First-principles data

Task: estimate the DFT-PBE result for rock-salt NaCl in Fm-3m.
Answer: mean coefficient of linear thermal expansion at T = 300 K 41.37 ppm/K, average Grüneisen parameter at 300 K 1.710, isobaric heat capacity Cp at T = 300 K 51.10 J/(mol K) and 298.15 K entropy 74.30 J/(mol K)
Measurements on NaCl (Fm-3m) find a linear thermal expansion coefficient of 40 10⁻⁶/K (cubic, single crystal, 298 K), a Grüneisen parameter of 1.57 (at the Debye temperature), a heat capacity of 50.6 J/(mol K) (293 K) and a standard entropy of 72.1 J/(mol K) (halite, 298.15 K).

Q: What does PBEsol, harmonic give for L10 NiZn?
A: The ω_upper/ω_lower for the first phonon band gap (PBEsol, 1 if none) is 1, the ZPE (PBEsol) is 34.2 meV per atom and the vibrational entropy at 298 K (PBEsol) is 60.4 J/(mol K).

Task: estimate the DFT-PBEsol result for CsCl-type CsI.
Answer: mean coefficient of linear thermal expansion at T = 300 K 50.85 ppm/K, average Grüneisen parameter at 300 K 2.175, isobaric heat capacity Cp at T = 300 K 54.58 J/(mol K) and 298.15 K entropy 123.00 J/(mol K)
In the lab, CsI (Pm-3m) shows a linear thermal expansion coefficient of 50 10⁻⁶/K (cubic, single crystal), a Grüneisen parameter of 2.01 (CsCl type, 270 K, thermal expansion), a heat capacity of 52 J/(mol K) (300 K) and a standard entropy of 123.1 J/(mol K) (B2, 298.15 K).

Task: estimate the DFT-PBEsol result for Cd4SeTe3 in P-4m2.
Answer: frequency of the lowest Γ-point optical mode (negative values denote imaginary frequencies) 34.62 cm⁻¹, mean coefficient of linear thermal expansion at T = 300 K 5.158 ppm/K, average Grüneisen parameter at 300 K 0.547, isobaric heat capacity Cp at T = 300 K 194.80 J/(mol K) and 298.15 K entropy 371.60 J/(mol K)

Task: estimate the PBEsol, harmonic result for SmPtSn in Pnma.
Answer: vibrational entropy at 298 K (PBEsol) 130.8 J/(mol K), min ωph(q) over cell-doubling q (PBEsol, < 0 if imaginary) 38 cm⁻¹, ω_max(Γ) (PBEsol, no NAC) 190 cm⁻¹, ⟨ωph⟩ from PBEsol 109 cm⁻¹, ZPE (PBEsol) 20.3 meV per atom and ω_upper/ω_lower for the first phonon band gap (PBEsol, 1 if none) 1.11

Task: estimate the DFT-PBEsol result for ScAlIn2 in P4/mmm.
Answer: mean coefficient of linear thermal expansion at T = 300 K 17.20 ppm/K, average Grüneisen parameter at 300 K 1.907, isobaric heat capacity Cp at T = 300 K 99.00 J/(mol K) and 298.15 K entropy 143.80 J/(mol K)

Task: estimate the PBEsol, harmonic, at constant volume result for NbMo3Re3 in P-6m2.
Answer: constant-volume heat capacity at 298 K (PBEsol, harmonic approximation) 165.9 J/(mol K)

Task: estimate the DFT-PBEsol result for zircon-type LuPO4.
Answer: mean coefficient of linear thermal expansion at T = 300 K 4.529 ppm/K, CTE perpendicular to c at 300 K 4.160 ppm/K, linear thermal expansion coefficient parallel to the c axis at 300 K 5.266 ppm/K, average Grüneisen parameter at 300 K 0.858, isobaric heat capacity Cp at T = 300 K 100.98 J/(mol K) and 298.15 K entropy 99.42 J/(mol K)
Experimentally, LuPO4 (I41/amd) has a linear thermal expansion coefficient of 6.44 10⁻⁶/K (zircon, 298 to 1273 K, average over axes, high-temperature XRD), a linear thermal expansion coefficient of 6 10⁻⁶/K (in the basal plane, 298 to 1273 K, high-temperature powder XRD), a linear thermal expansion coefficient of 7.2 10⁻⁶/K (along c, 298 to 1273 K, high-temperature powder XRD), a heat capacity of 99.72 J/(mol K) (298.15 K, fit to adiabatic and drop calorimetry) and a standard entropy of 99.72 J/(mol K) (298.15 K, adiabatic calorimetry).

Task: estimate the PBEsol, quasi-harmonic to first order, at constant pressure result for CaLu2O4 in Fd-3m.
Answer: isobaric heat capacity Cp at 300 K (PBEsol) 144.9 J/(mol K)

Task: estimate the DFT-PBEsol result for β-SrBr2 in Fm-3m.
Answer: frequency of the lowest Γ-point optical mode (negative values denote imaginary frequencies) 107.6 cm⁻¹, mean coefficient of linear thermal expansion at T = 300 K 24.75 ppm/K, average Grüneisen parameter at 300 K 1.888, isobaric heat capacity Cp at T = 300 K 76.56 J/(mol K) and 298.15 K entropy 140.34 J/(mol K)
When SrBr2 (P4/n) is measured, the heat capacity is 75.3 J/(mol K) (298 K) and the standard entropy is 141.4 J/(mol K) (298.15 K).

Task: estimate the r²SCAN, harmonic, at constant volume result for fluorite-type ScH2 in Fm-3m.
Answer: harmonic heat capacity CV at 298 K (r2SCAN) 29.7 J/(mol K)

Q: What does PET-MAD, quasi-harmonic to first order, at constant pressure (on a structure that the potential relaxed and DFT didn't) give for thorite (ThSiO4)?
A: The Cp at 300 K (MLIP) is 106.8 J/(mol K).

Q: What does DFT-PBEsol give for zinc-blende MgTe?
A: The mean coefficient of linear thermal expansion at T = 300 K is 3.801 ppm/K, the average Grüneisen parameter at 300 K is 0.356, the isobaric heat capacity Cp at T = 300 K is 47.00 J/(mol K) and the 298.15 K entropy is 77.62 J/(mol K).
In the lab, MgTe (phase not stated) shows a standard entropy of 74.5 J/(mol K) (298 K).

Q: What does DFT-PBEsol give for ordered Zn0.25Hg0.75S in P-43m?
A: The mean coefficient of linear thermal expansion at T = 300 K is 4.198 ppm/K, the average Grüneisen parameter at 300 K is 0.499, the isobaric heat capacity Cp at T = 300 K is 46.60 J/(mol K) and the 298.15 K entropy is 80.32 J/(mol K).

Task: estimate the PET-OMAD-S (machine-learned potential) result for MgB2SnO6 in R-3.
Answer: frequency of the lowest Γ-point optical mode (negative values denote imaginary frequencies) 211.4 cm⁻¹, mean coefficient of linear thermal expansion at T = 300 K 6.793 ppm/K, average Grüneisen parameter at 300 K 1.060, isobaric heat capacity Cp at T = 300 K 157.3 J/(mol K) and 298.15 K entropy 133.2 J/(mol K)
When it is measured, the linear thermal expansion coefficient is 19 10⁻⁶/K (along c).

Q: What does r²SCAN+U, harmonic give for layered LiCoO2 in R-3m?
A: The first phononic bandgap edge ratio f_upper/f_lower from r2SCAN+U (1 when there is no gap) is 1, the r2SCAN+U ZPE is 80.8 meV per atom and the S_vib (298 K, r2SCAN+U) is 50.0 J/(mol K).
Experiment gives it a standard entropy of 52.44 J/(mol K) (298.15 K, adiabatic calorimetry).

Q: What does DFT-PBEsol give for rock-salt SnSb in Fm-3m?
A: The average Grüneisen parameter at 300 K is 2.055, the isobaric heat capacity Cp at T = 300 K is 51.30 J/(mol K) and the 298.15 K entropy is 95.02 J/(mol K).

Task: estimate the PBEsol, harmonic result for HfGeSi in Cmcm (element: Ge).
Answer: ω_upper/ω_lower for the first phonon band gap (PBEsol, 1 if none) 1, ZPE (PBEsol) 36.6 meV per atom, vibrational entropy at 298 K (PBEsol) 89.1 J/(mol K), constant-volume heat capacity at 298 K (PBEsol, harmonic approximation) 68.7 J/(mol K), Ge-projected mean phonon frequency from PBEsol 184 cm⁻¹ and single-axis r.m.s. vibration amplitude of germanium at 298 K calculated with the PBEsol functional 0.074 angstrom

Task: estimate the DFT-PBEsol result for B2 RuHf in Pm-3m.
Answer: mean coefficient of linear thermal expansion at T = 300 K 6.211 ppm/K, average Grüneisen parameter at 300 K 1.665, isobaric heat capacity Cp at T = 300 K 48.22 J/(mol K) and 298.15 K entropy 67.64 J/(mol K)

Task: estimate the DFT-PBEsol result for NaH in Fm-3m (at 12 GPa).
Answer: mean coefficient of linear thermal expansion at T = 300 K 10.31 ppm/K, average Grüneisen parameter at 300 K 0.872, isobaric heat capacity Cp at T = 300 K 28.58 J/(mol K) and 298.15 K entropy 28.84 J/(mol K)
Measurements on NaH (Fm-3m) at ambient pressure find a linear thermal expansion coefficient of 64 10⁻⁶/K (300 to 673 K) and a heat capacity of 36.4 J/(mol K) (298.15 K, evaluated compilation). Measurements on NaH (cubic, Fm-3m) at ambient pressure find a standard entropy of 40 J/(mol K) (298 K).

Task: estimate the r²SCAN+rVV10, harmonic result for antiperovskite La3SnC.
Answer: ratio of the frequencies just above and just below the lowest phonon gap in r2SCAN (1 for a gapless spectrum) 1.15, r2SCAN-calculated energy of zero-point motion 23.8 meV per atom and DFT (r2SCAN) vibrational entropy at T = 298 K 215.0 J/(mol K)

Q: What does a learned potential, harmonic, on a structure that the potential relaxed and DFT didn't give for Cs2SiSb2 in Ibam?
A: The upper-to-lower edge frequency ratio of the lowest phonon band gap (machine-learning potential, 1 if no gap) is 1.05, the zero-point vibrational energy (ZPVE) from a machine-learning interatomic potential is 22.2 meV per atom and the vibrational entropy at 298 K by a learned potential is 238.0 J/(mol K).

Q: What does PET-OMAD-S (machine-learned potential) give for NaInO2 in R-3m?
A: The 298.15 K entropy is 89.32 J/(mol K).

Q: What does PET-OMAD-S (machine-learned potential) give for hafnon (HfSiO4)?
A: The mean coefficient of linear thermal expansion at T = 300 K is 2.658 ppm/K, the average Grüneisen parameter at 300 K is 0.671, the isobaric heat capacity Cp at T = 300 K is 101.64 J/(mol K) and the 298.15 K entropy is 92.22 J/(mol K).
In the lab, it shows a linear thermal expansion coefficient of 3.6 10⁻⁶/K (298 to 1573 K, XRD).

Q: What does PET-OMAD-S (machine-learned potential) give for MgLu in R-3m?
A: The mean coefficient of linear thermal expansion at T = 300 K is 14.64 ppm/K, the average Grüneisen parameter at 300 K is 1.292, the isobaric heat capacity Cp at T = 300 K is 48.44 J/(mol K) and the 298.15 K entropy is 81.14 J/(mol K).

Q: What does PBEsol, harmonic give for NdInS2 in Fd-3m?
A: The ω_upper/ω_lower for the first phonon band gap (PBEsol, 1 if none) is 1, the ZPE (PBEsol) is 24.6 meV per atom and the vibrational entropy at 298 K (PBEsol) is 163.6 J/(mol K).

Q: What does DFT-PBEsol give for BeCd3Te4 in P-43m?
A: The mean coefficient of linear thermal expansion at T = 300 K is 6.555 ppm/K, the average Grüneisen parameter at 300 K is 0.704, the isobaric heat capacity Cp at T = 300 K is 189.60 J/(mol K) and the 298.15 K entropy is 338.00 J/(mol K).

Q: What does PET-MAD, harmonic (on a structure that the potential relaxed and DFT didn't) give for Tl3Sb4O12 in R-3?
A: The upper-to-lower edge frequency ratio of the lowest phonon band gap (machine-learning potential, 1 if no gap) is 1.08, the zero-point vibrational energy (ZPVE) from a machine-learning interatomic potential is 62.3 meV per atom, the vibrational entropy at 298 K by a learned potential is 456 J/(mol K) and the harmonic vibrational heat capacity at T = 298 K using a machine-learning force field (MLFF) is 367 J/(mol K).

Q: What does PET-MAD, by thermodynamic integration give for Zr2Ti5N8 in C2/m?
A: The melting temperature Tm calculated with a foundation potential is 2605 K, the uMLIP-predicted latent heat of melting is 494 kJ/mol and the volume change on melting (universal potential) is 10.0 %.

Task: estimate the PET-OMat, quasi-harmonic to first order, at constant pressure (on a structure that the potential relaxed and DFT didn't) result for Ca2NiAg2Zn4 in Cm.
Answer: Cp at 300 K (MLIP) 225.0 J/(mol K)

Task: estimate the DFT-PBEsol result for rock-salt CaS in Fm-3m.
Answer: mean coefficient of linear thermal expansion at T = 300 K 13.41 ppm/K, average Grüneisen parameter at 300 K 1.458, isobaric heat capacity Cp at T = 300 K 46.78 J/(mol K) and 298.15 K entropy 55.70 J/(mol K)
Experimentally, it has a linear thermal expansion coefficient of 14.8 10⁻⁶/K (cubic, 273 to 1123 K), a heat capacity of 47.4 J/(mol K) (single crystal, 298 K) and a standard entropy of 56.5 J/(mol K) (B1, 298 K).

Q: What does DFT-PBEsol give for rock-salt ZrN in Fm-3m?
A: The mean coefficient of linear thermal expansion at T = 300 K is 6.070 ppm/K, the average Grüneisen parameter at 300 K is 1.774, the isobaric heat capacity Cp at T = 300 K is 39.84 J/(mol K) and the 298.15 K entropy is 37.16 J/(mol K).
As measured, ZrN (Fm-3m) has a linear thermal expansion coefficient of 7.2 10⁻⁶/K (B1 (NaCl)), a heat capacity of 39.6 J/(mol K) (rock salt) and a standard entropy of 9.3 cal/(mol K) (298 K).